First-principles data

Crystal	Space group	Case	Functional	Remark	Result	experiment
Sc$_4$GeTe$_4$	C2/m, #12	$\mathrm{Sb_{Te}}$ (4-fold site), 1 out of 24	DFT-r2SCAN	-	density of states within about 0.4 eV of the Fermi energy 0.161 states/eV per atom	-
TaW$_3$S$_4$Se$_4$	Imm2, #44	-	vdW-DF3-opt1	-	density of states within about 0.4 eV of the Fermi energy 0.290 states/eV per atom	-
Nb$_3$Si$_5$C$_8$	P3m1, #156	at a pressure of 6 GPa	DFT-PBEsol	-	density of states within about 0.4 eV of the Fermi energy 0.353 states/eV per atom	-
orthorhombic FeNiSnO4 (iron nickel tin oxide)	#74	-	DFT-HSE06	-	density of states within about 0.4 eV of the Fermi energy 0.002 states/eV per atom; maximum site-projected spin moment 3.433 Bohr magnetons	-
Fe4CoGa2	R-3m	Os substituting for Fe (next to 3 Co, 7 Fe and 4 Ga), 1 in 16	N12	-	density of states within about 0.4 eV of the Fermi energy 0.850 states/eV per atom; spin polarization near the Fermi level -15.70 %; maximum site-projected spin moment 2.309 Bohr magnetons	-
RhCo8S8	I4/mmm	-	optB88-vdW	-	density of states within about 0.4 eV of the Fermi energy 0.460 states/eV per atom	-
Zr$_2$PtPdCu$_2$In$_2$	P$\bar{4}$m2, #115	$\mathrm{Zr_{Pd}}^{0}$, calculated in a cell of 32 atoms	DFT-HSE06	-	density of states within about 0.4 eV of the Fermi energy 0.424 states/eV per atom	-
BaNb4O6	P4/mmm	-	DFT-PBEsol	-	density of states within about 0.4 eV of the Fermi energy 0.265 states/eV per atom	-
palladium gold telluride Pd2AuTe6	No. 162	P-31m order with 33% unlike pairs	DFT-PBEsol	-	density of states within about 0.4 eV of the Fermi energy 0.510 states/eV per atom; energy per atom referenced to the P$\bar{3}$1m-ordered phase with 67% unlike pairs 5.441 meV/atom	-
Zr3Ti3C2N4	Pmm2	-	DFT-r2SCAN	-	density of states within about 0.4 eV of the Fermi energy 0.329 states/eV per atom	-
ordered CaCuSb$_{0.25}$As$_{0.75}$	I4mm, #107	at a pressure of 10 GPa	DFT-r2SCAN	-	density of states within about 0.4 eV of the Fermi energy 0.097 states/eV per atom	-
Pt$_3$Ag	P$\bar{6}$m2, #187	$\mathrm{N_{i}}^{0}$, calculated in a cell of 36 atoms	HSE12s	-	density of states within about 0.4 eV of the Fermi energy 0.646 states/eV per atom	-
Ti$_2$In$_3$	P4/m, #83	$\mathrm{Zr_{Ti}}$, 1 out of 12	HISS	-	density of states within about 0.4 eV of the Fermi energy 0.386 states/eV per atom	-
molybdenum diarsenide (MoAs$_2$)	Cmc2$_1$, #36	-	DFT-r2SCAN	-	density of states within about 0.4 eV of the Fermi energy 0.230 states/eV per atom	-
Pt3S2Se2Te2	Cm	-	optB86b-vdW	-	density of states within about 0.4 eV of the Fermi energy 0.319 states/eV per atom	-
ScTiMn$_4$	F$\bar{4}$3m, #216	$\mathrm{Ta_{Sc}}$, 1 out of 4	WC	-	density of states within about 0.4 eV of the Fermi energy 1.176 states/eV per atom; spin polarization near the Fermi level 30.47 %; total spin magnetic moment of the cell 9.958 Bohr magnetons; maximum site-projected spin moment 0.826 Bohr magnetons	-
BaLaAl$_2$Ge$_2$	P$\bar{3}$m1, #164	$\mathrm{Al_{Ge}}^{0}$, calculated in a cell of 54 atoms	DFT-r2SCAN	doubtful: the cells may differ in a second way, such as a distortion that only some of them made, so their differences needn't come from the stated change	density of states within about 0.4 eV of the Fermi energy 0.407 states/eV per atom	-
CaY$_2$Cu$_2$Al$_7$	R$\bar{3}$m, #166	-	TM	-	density of states within about 0.4 eV of the Fermi energy 0.395 states/eV per atom	-
Sr$_3$Ag$_2$In$_9$	C2/m, #12	$\mathrm{In_{Sr}}^{0}$ (17-fold site), calculated in a cell of 28 atoms	DFT-r2SCAN	-	density of states within about 0.4 eV of the Fermi energy 0.294 states/eV per atom	-
SrNi$_2$Ge$_2$	I4/mmm, #139	-	rVV10	-	density of states within about 0.4 eV of the Fermi energy 0.685 states/eV per atom	-
silver aluminum diselenide (AgAlSe$_2$)	Amm2, #38	-	DFT-HSE06	-	density of states within about 0.4 eV of the Fermi energy 0.077 states/eV per atom	-
TiNbCu$_4$Al$_2$	P4/mmm, #123	+1% (001) biaxial strain	DFT-PBEsol	-	density of states within about 0.4 eV of the Fermi energy 0.610 states/eV per atom; spin polarization near the Fermi level 1.45 %; maximum site-projected spin moment 0.465 Bohr magnetons; average of the two in-plane principal stresses (tension taken as positive) 1.065 GPa	-
MnFeAl$_2$	Fm$\bar{3}$m, #225	$\mathrm{Fe_{Al}}^{0}$, calculated in a cell of 32 atoms	HISS	-	density of states within about 0.4 eV of the Fermi energy 0.237 states/eV per atom; spin polarization near the Fermi level -36.11 %; maximum site-projected spin moment 3.879 Bohr magnetons	-
La$_4$Zn$_3$	R$\bar{3}$, #148	-	DFT-r2SCAN	-	density of states within about 0.4 eV of the Fermi energy 1.064 states/eV per atom; shear modulus (VRH average) 14.16 GPa; VRH-averaged elastic modulus E 38.31 GPa; C$_{11}$ 66.79 GPa; C$_{12}$ 32.65 GPa; C$_{13}$ 30.01 GPa	-
MnCu$_4$Sn	R3m, #160	-	BEEF-vdW	-	density of states within about 0.4 eV of the Fermi energy 0.273 states/eV per atom; maximum site-projected spin moment 3.891 Bohr magnetons	MnCu4Sn (F-43m): ordered moment 4.7 μB (for Mn, at 22 K, by neutron diffraction)
PuSi	Pnma	-	DFT-r2SCAN	-	density of states within about 0.4 eV of the Fermi energy 1.142 states/eV per atom; spin polarization near the Fermi level 69.47 %; maximum site-projected spin moment 5.364 Bohr magnetons	-
MgCu$_2$SnTe$_4$	P$\bar{4}$2m, #111	$\mathrm{Cd_{Cu}}$, with 25% cadmium	optB88-vdW	-	density of states within about 0.4 eV of the Fermi energy 0.233 states/eV per atom	-
W$_2$Ti$_3$V$_3$Si$_8$	Pmm2, #25	-	DFT-PBEsol	-	density of states within about 0.4 eV of the Fermi energy 0.574 states/eV per atom	-
FePd$_6$In	P4/mmm, #123	$\mathrm{Mn_{Fe}}$, 1 out of 4	DFT-PBEsol	-	density of states within about 0.4 eV of the Fermi energy 0.777 states/eV per atom; spin polarization near the Fermi level -7.69 %; total spin magnetic moment of the cell 16.8 Bohr magnetons; maximum site-projected spin moment 3.792 Bohr magnetons	-
Hf3TiSe5Te3	P3m1	at 4 GPa	DFT (LDA)	-	density of states within about 0.4 eV of the Fermi energy 0.323 states/eV per atom	-
HgInGa4Se8	P-42m	-	OFR2	-	density of states within about 0.4 eV of the Fermi energy 0.283 states/eV per atom	-
BaMgZnGa2	F222	-	DFT-PBEsol	-	density of states within about 0.4 eV of the Fermi energy 0.459 states/eV per atom	-